Simulation summary

- Cl6CuKMn (space group C2): hybrid DFT (HSE06) size of the largest magnetic moment inside any manganese atomic sphere 3.72 Bohr magnetons, size of the largest magnetic moment inside any copper atomic sphere 0.67 Bohr magnetons, size of the largest magnetic moment inside any chlorine atomic sphere 0.11 Bohr magnetons
- SrAu2Al3 (space group C2/m): DFT (r2SCAN) real part of the relative permittivity at 633 nm -6.9, imaginary permittivity ε″ at 633 nm 14
- Ag2BaS2SiTe2 (space group Fmm2): r²SCAN+rVV10 shifted to the HSE06 gap calculated absorption onset energy minus bandgap 0.77 eV, direct absorption edge (α = 10 μm⁻¹) 3.08 eV, direct-transition absorption coefficient α(589 nm) 0.071 per μm, η_max of an ideal 0.5 μm thick solar cell (direct transitions only) 9.5 %
- FeO8PtSr4 (space group Cmmm), calculated at 300 K: r²SCAN+U lattice thermal conductivity 3.0 W m⁻¹ K⁻¹, isotope-pure lattice thermal conductivity (LTC) 3.0 W m⁻¹ K⁻¹, lattice thermal conductivity κL for 100 nm grains 2.3 W m⁻¹ K⁻¹, phononic thermal diffusivity 1.2 mm²/s, volumetric heat capacity at constant volume 2.56 MJ/(m³ K), specific-heat-weighted anharmonic phonon linewidth in percent of frequency 4.9
- Ba3MgO9Sn2 (space group P-3m1): DFT (r2SCAN) O 2p PDOS per atom integrated over occupied states 5.2, EF-referenced center of mass of the occupied O 2p partial DOS -1.64 eV
- C6H8Li2O10S2 (space group P-1): r²SCAN+rVV10 electron density-of-states effective mass 13 m_e, 300 K effective density of conduction-band states NC 1.2e+21 per cm³, energy separation between the two lowest conduction bands 0.00 eV, mh 12 m_e, hole DOS effective mass 10 m_e, effective density of states in the valence band at 300 K 8.5e+20 per cm³
- CoP2 (space group P21/c), valence-band holes: HSE06 + spin-orbit coupling thermoelectric power at 600 K and a carrier density of 1e+18 cm⁻³ 615 μV K⁻¹, thermoelectric power at 600 K and a carrier density of 1e+19 cm⁻³ 428 μV K⁻¹, thermoelectric power at 600 K and a carrier density of 1e+20 cm⁻³ 246 μV K⁻¹, thermoelectric power at 600 K and a carrier density of 1e+21 cm⁻³ 102 μV K⁻¹
- amorphous Co81B10P9: DFT (r2SCAN) (remark: a learned potential made the glass; this method failed its lab check) κ_lat at T = 300 K 0.90 W m⁻¹ K⁻¹
- Co5NbTi4 (space group P4/mmm): DFT (r2SCAN) mean atoms-in-molecules (AIM) basin volume for Ti 9.9 Å³, mean atoms-in-molecules (AIM) basin volume for Nb 14.7 Å³, mean atoms-in-molecules (AIM) basin volume for Co 16.4 Å³
- AlIn2N3 (space group Cmc21), (100) facet: DFT (r2SCAN) valence band maximum below the vacuum level 5.29 eV
- GeRh5Zn4 (space group P4/mmm): DFT (r2SCAN) bare conduction-electron plasma energy Ep 5.21 eV, smallest principal value of unscreened ħω_p 3.83 eV, first (lowest) plasmon energy 19.30 eV, LSPR quality factor −ε′/ε″ (λ = 633 nm) 0.11, solar absorptivity of the opaque material 40 %, daylight transmittance of a 10 nm film 29 %
- Co3GeNb2 (space group P63/mmc): DFT (r2SCAN) calculated band-gap energy 0.00 eV
- Fe2Mn2NiPd2 (space group I4mm): r²SCAN-L net magnetic moment μ 1.43 μB per atom
- GaInSe2, freestanding sheet: HSE06+D3(BJ) calculated direct band gap 2.531 eV
- wurtzite OZn: AM05 elastic stiffness c33 212 GPa, elastic stiffness c44 37.8 GPa, elastic stiffness c66 41.6 GPa; vs expt.: C33 210.9 GPa (single crystal, 300 K), C44 42.5 GPa (at room temperature, on a single crystal), C66 44.3 GPa (hexagonal, class 6mm)
- Al3NiRu (space group Cmcm): OFR2 (remark: doubtful: it includes the strain energy of another functional's geometry) ΔHf -0.55 eV per atom